Computed values

r²SCAN run on Al2RhRu (P4/mmm, No. 123) finished: unscreened Drude plasma frequency ħω_p = 5.97 eV, minimum principal-axis bare plasma energy ħω_p,min = 5.90 eV, ħω of the lowest plasmon = 20.98 eV, plasmonic quality factor −ε1/ε2 at 633 nm = 0.01, solar absorptance at zero transmittance = 43 %, T_lum (film thickness 10 nm) = 38 %
r²SCAN run on CoMoRu4 (R3, No. 146) finished: average volume per atom = 13.3 Å^3/atom
r²SCAN run on Co9Hf6MnSi2 (P-3m1, No. 164) (remark: the magnetic order is undecided) finished: maximum local magnetic moment = 2.52 Bohr magnetons, net magnetization = 0.29 T, absolute spin polarisation at the Fermi level = 30 %, lowest energy among non-FM spin configurations, referenced to FM = 3 meV per magnetic atom
r²SCAN run on BaRuIrO6 (P312) finished: incompressibility = 98 GPa
PBEsol run on Hf3Sn (Cmcm, No. 63) finished: density of states N(E) averaged over approximately EF ± 0.2 eV = 0.727 states/eV per atom
MS2 run on NbI5 (P-1) finished: unit cell dimension a = 7.302 Å, unit-cell parameter b = 7.863 Å, c lattice constant = 10.558 Å, angle between the b and c axes = 109.54 °, crystallographic angle β = 91.32 °, interaxial angle gamma = 115.88 ° [observed: a = 7.591, b = 10.322, c = 6.977 Å (X-ray diffraction, on the paper's own axes)]
SCAN run on IrRhSi2 (P21/m, No. 11), -1% biaxial strain in the (010) plane (remark: doubtful: the average over energy may be far from the value at the Fermi level itself, and can even change the other way) finished: density of states N(E) averaged over approximately EF ± 0.2 eV = 0.353 states/eV per atom
HSE06 run on Cs3Rb5Se4 (Pm), on the lattice of Cs3Rb5Te4 (remark: without LO-TO splitting) finished: maximum zone-center phonon frequency (no LO-TO splitting) = 102 cm⁻¹
r2SCAN+U run on Ni2InSbO6 (R3) finished: avg. Bader charge (Ni) = 1.32 e, avg. Bader charge (In) = 2.00 e, avg. Bader charge (Sb) = 3.02 e, avg. Bader charge (O) = -1.28 e
PBEsol run on HgS2TeZn2 (I-4m2, No. 119) finished: mh* (harmonic average over directions) = 0.130 m_0
r²SCAN run on Na4CaPd15 (P4/mmm) (remark: the magnetic order is undecided) finished: maximum local magnetic moment = 0.19 Bohr magnetons, net magnetization = 0.08 T, absolute spin polarisation at the Fermi level = 4 %, lowest energy among non-FM spin configurations, referenced to FM = 1 meV per magnetic atom
r2SCAN+rVV10 run on antifluorite Mg2Si (331) surface finished: surface energy γ = 0.95 J/m²
r²SCAN run on BLi2 (Immm, No. 71) finished: heat of formation = -0.08 eV/atom
r²SCAN run on Lu2O5Ti (Cmcm, No. 63) finished: oxygen 2p occupation number per atom = 4.9, occupied O 2p band centre relative to the VBM = -2.29 eV
r²SCAN run on AgCu3Ta4O12 (Im-3) finished: calculated VBM–CBM gap = 0.17 eV
r²SCAN run on Al2Mg3Zn4 (C2/m, No. 12) finished: mean Bader atomic volume of magnesium = 6.4 Å3, mean Bader atomic volume of zinc = 24.3 Å3, mean Bader atomic volume of aluminum = 19.6 Å3